| Formula | Symmetry | Case | Method | Calculated energy band gap [eV] | measured |
|---|---|---|---|---|---|
| K2CdSnO4 | Pmn21 | - | DD-RSH-CAM with spin-orbit coupling | 5.17 | - |
| tetragonal Mn3Ta2O8 | I41/a, #88 | - | HSEsol | 3.72 | - |
| CdSe0.5Te0.5 | P63mc | random alloy | HSE06 | 1.43 | - |
| rhombohedral Mg2InSbO6 | R3, #146 | under uniaxial strain of -2% in the [0001] direction | HSE06 | 4.16 | - |
| monoclinic CdZn3Se2Te2 | Pm, #6 | - | SCAN | 0.91 | - |
| C26H34N4 | P-1 | at 2 GPa | r²SCAN+D3(BJ) | 1.59 | - |
| rhombohedral CsIn4I5 | R-3m, #166 | - | HSE06 | 2.16 | - |
| Sr3Fe2B4C4AsP | Pcca | - | r²SCAN | 0.00 | - |
| SrLaAg2Si2 | P-3m1 | - | HISS+SOC | 0.00 | - |
| rhombohedral Cd5SSe3Te | R3m, #160 | at p = 8 GPa | GW (G₀W₀@r²SCAN) | 1.14 | - |
| tetragonal LiCmOSe | P4/nmm, #129 | - | HSE06 | 3.38 | - |
| orthorhombic Ca3Zn3Hg | Imm2, #44 | - | HISS | 0.00 | - |
| EuMg2As2 | P-3m1 | - | HSE06 | 1.03 | - |
| BeMg3SeS3 | Cm | - | HSE06 | 3.94 | - |
| TaMo3SSe7 | Pm | - | HSE06+D3(BJ) | 0.00 | - |
| 6H-SiC | P63mc | -0.5% biaxial strain in the (10-10) plane | GFN1-xTB (tight binding) | 2.25 | unstrained SiC (6H, P63mc): band gap 2.86 eV (300 K) |
| orthorhombic Ca5PdAg2 | Pbam, #55 | - | r²SCAN | 0.00 | - |
| CrO | P42/mmc | -2.4% biaxial strain in the (001) plane | SCAN0 | 4.40 | - |
| rhombohedral Na2BiPuO6 | R3, #146 | - | HSE06 | 1.77 | - |
| zinc-blende AlAs | - | - | HSE06 | 2.10 | band gap 2.16 eV (cubic, indirect) |
| orthorhombic GaAl4Sb5 | Imm2, #44 | - | DD-r²SCANH with spin-orbit coupling | 1.44 | Al0.8Ga0.2Sb (alloy, F-43m): band gap 1.49 eV (300 K, cast ingot, p-type 8.6e17 to 2.8e18 cm-3, optical) |
| HgSnCl6 | R-3 | - | HSE06 | 2.50 | - |
| cubic Na6PdF8 | Fm-3m, #225 | - | HSE06 | 4.01 | - |
| monoclinic BiHgSbS4 | C2/m, #12 | - | HSE06 | 1.68 | - |
| CuPN2 | I-42d | - | TASK | 2.39 | - |
| hexagonal LaTlSeTe | P-6m2, #187 | - | HSE06 | 1.89 | - |
| monoclinic Pd3NiSi3Ge | Pm, #6 | - | r²SCAN | 0.00 | - |
| orthorhombic LaSO | Cmce, #64 | - | HSE06 | 2.55 | band gap 2.56 eV (powder, diffuse reflectance) |
| monoclinic CaMnO2 | P21/m, #11 | - | HSE06 | 3.71 | - |
| Hg3MgS2Se2 | Cmm2 | - | B1WC | 0.98 | - |
| trigonal PtZr2S3Se3 | P3m1, #156 | - | HSEsol | 0.81 | - |
| trigonal Hg6S4SeTe | P3m1, #156 | - | r²SCAN | 0.00 | - |